First-principles data

Calculations on Ba2CaCeGd2Cu2Ti2O14 in P4mm, no. 99 with r2SCAN+U yield an E_f of -3.08 eV atom⁻¹.

With revTPSS, we obtain for ZrTiNb2Si2 in P4mm an average DOS within approximately ±0.2 eV of the Fermi level of 0.482 states/eV per atom.

With r2SCAN+rVV10, we obtain for Cs2AgNbSe4 in Fddd, no. 70 (at 300 kelvin) a median mean free path of heat carriers of 9.2 nm, a median v_g (heat carriers) of 1.3 km/s and a median phonon lifetime (heat-carrying modes) of 7.8 ps.

Calculations on the 119Sn nuclear gamma resonance (NGR) spectrum of LaRuSn2 in Cmcm, no. 63 with r²SCAN yield a Sn isomer shift δ (vs. CaSnO3 or SnO2) of 1.81 mm/s, a Sn Mössbauer ΔE_Q of -1.33 mm/s, a principal EFG component V_zz at the Sn site of 15.9 ×10²¹ V/m² and an asymmetry parameter of the electric field gradient at Sn of 0.25.

Calculations on Mg2MnI6 in P-31m with HISS yield a highest spin magnetic moment among all atomic sites of 4.733 μ_B.

With HSE, we obtain for Rb2Y2TiSe6 in C2/m a calculated min. direct gap of 1.90 eV, a calculated E_g^SOC of 1.56 eV and a calculated direct gap E_g,dir with spin-orbit coupling included of 1.76 eV.

With r2SCAN+U, we obtain for CsTiF4 in P4/nmm, no. 129 a hole eff. mass (ab plane) of 11 m_0.

With r2SCAN+rVV10, we obtain for Sn2TaSe4Te2 in P3m1 a V/N of 26.9 A^3/atom.

Calculations on the (011) surface of Ti4CuN2 in Cmcm with r²SCAN yield a γ_surf of 2.33 J m-2.

With r²SCAN, we obtain for NaCd2GaF8 in Cmmm, no. 65 a CBM effective mass of 0.51 m_0.

With TM, we obtain for Pb_Al (5-fold site) in La2Ag2Al3 in C2/m, no. 12 (1 in every 12 substituted) an average DOS within approximately ±0.4 eV of the Fermi level of 0.622 states/eV per atom.

Calculations on La8CoRu2 in C2/m, no. 12 with r²SCAN yield a principal EFG component V_zz at the Co site of 4.62 ×10²¹ V/m², an asymmetry parameter of the electric field gradient at Co of 0.55, a modulus of the cobalt nuclear quadrupole coupling e²Qq/h of 46.9 MHz, a highest NQR transition frequency for Co of 9.73 MHz, a principal EFG component V_zz at the Ru site of -13.0 ×10²¹ V/m² and an asymmetry parameter of the electric field gradient at Ru of 0.08.

Calculations on BiSeI in Pnma, no. 62 with HSEsol yield a calculated min. direct gap of 2.16 eV. As measured, BiSeI (Pnma) has a smallest direct gap of 1.39 eV (film, room-temperature photoluminescence peak).

With r2SCAN+rVV10, we obtain for the hexagonal MoP (10-10)/orthorhombic Nb5B6 (010) interface a work of separation W_sep of 5.48 J m-2, a shortest film–substrate distance of 2.51 Å and a V_CPD of 1.37 eV.

With r²SCAN, we obtain for TiIr3Al2 in P4/mmm, no. 123 a N(E_F) of 0.31 per eV per atom.

With r2SCAN+rVV10, we obtain for Pm-3n Nb3Te(100) on P63/mmc Mg(10-10) a work of separation W_sep of 2.31 J m-2, a shortest film–substrate distance of 2.78 Å and a V_CPD of 0.22 eV.